DFT results

Within PET-OMAD-S (machine-learned potential), BaBi3 (Pm-3m) is found to have a bulk modulus of 45 GPa. Al3 Mo1 O6 (R3) was studied in r²SCAN+U, where its bulk modulus equals 233 GPa. Within DFT-PBEsol, Al1 B1 N2 (P-4m2) (+1.5% biaxial strain parallel to (001)) is found to have a bulk modulus of 249 GPa. Within DFT-r2SCAN, C1 Nb2 (P-3m1) is found to have a bulk modulus of 233 GPa. Experimentally, O4 V1 Y1 (I41/amd) has a bulk modulus of 138 GPa. Within DFT-PBEsol, O4 V1 Y1 (I4_1/amd) is found to have a bulk modulus of 138 GPa. Na1 P3 (R-3m) was studied in DFT-PBEsol, where its bulk modulus equals 13 GPa. B6 Nb2 V1 (R-3m) was studied in PET-OMAD-S (machine-learned potential), where its bulk modulus equals 245 GPa. Experimentally, Au (Fm-3m) has a bulk modulus of 173.2 GPa (fcc, 293 K). Within DFT (LDA), Au (Fm-3m) is found to have a bulk modulus of 191 GPa. Cd3HgSe2Te2 (P3m1) was studied in PET-MAD-S 1.6 (machine-learned potential), where its bulk modulus equals 42 GPa. Within PET-OMAD-S (machine-learned potential), Al8 Hf2 Mg1 N12 Zn1 (Cm) is found to have a bulk modulus of 176 GPa. Be1 F12 Na24 Te7 (Amm2) was studied in DFT-r2SCAN, where its bulk modulus equals 35 GPa. Within DFT-r2SCAN, Cu2 Sn2 Ti1 V1 (P6_3/mmc) is found to have a bulk modulus of 112 GPa. As measured, H2 Ti1 (I4/mmm) has a bulk modulus of 142 GPa (powder, synchrotron X-ray diffraction to 90 GPa). H2 Ti1 (I4/mmm) (fixed HfH2 cell) was studied in DFT (LDA), where its bulk modulus equals 64 GPa. Li5Yb2Bi2As (I4mm) was studied in r²SCAN+rVV10, where its bulk modulus equals 39 GPa. Within PET-MAD-S 1.6 (machine-learned potential), C1 Ta1 W1 (P3m1) is found to have a bulk modulus of 292 GPa. Br1 F2 Rb1 (R-3m) was studied in r²SCAN+rVV10, where its bulk modulus equals 26 GPa. Experiment gives Ag (Fm-3m) a bulk modulus of 100 GPa (approximate value). 4H-Ag (P63/mmc) was studied in EAM (force field), where its bulk modulus equals 104 GPa. Within DFT (LDA), LiYTe2 (R-3m) is found to have a bulk modulus of 40 GPa. Within PET-OMAD-S (machine-learned potential), zincblende MgTe is found to have a bulk modulus of 40 GPa. Cd1 Np1 O4 (Cmmm) was studied in DFT-r2SCAN, where its bulk modulus equals 133 GPa. Within DFT-r2SCAN, Ca2 Ni1 Si2 (C2/m) is found to have a bulk modulus of 60 GPa. Within DFT-r2SCAN, Pd4 Rh1 Zn5 (P4/mmm) is found to have a bulk modulus of 168 GPa. Experimentally, Ir (Fm-3m) has a bulk modulus of 370 GPa (fcc). Within DFT-r2SCAN, fcc Ir (Fm-3m) is found to have a bulk modulus of 379 GPa. Al1 As2 In2 N1 (I-4m2) was studied in DFT-PBEsol, where its bulk modulus equals 79 GPa. Within r²SCAN+rVV10, Ag9 Au4 Li3 Te8 (C2) is found to have a bulk modulus of 45 GPa. Measurements on AlP (F-43m) find a bulk modulus of 95 GPa. zincblende AlP (F-43m) was studied in DFT-PBEsol, where its bulk modulus equals 87 GPa. ordered Cd0.25Hg0.75Se (P-43m) was studied in DFT-PBEsol, where its bulk modulus equals 52 GPa. Pb2TeSe (P4/mmm) was studied in DFT-PBEsol, where its bulk modulus equals 50 GPa. orthorhombic Cr2B was studied in DFT-PBE, where its bulk modulus equals 293 GPa. Within DFT-PBEsol, ordered Sc0.5In0.5N (R-3m) is found to have a bulk modulus of 196 GPa. Within DFT-PBE, WMoReC3 (R3) is found to have a bulk modulus of 386 GPa. Al1 Ce2 Co3 (R-3m) was studied in DFT-PBE, where its bulk modulus equals 116 GPa.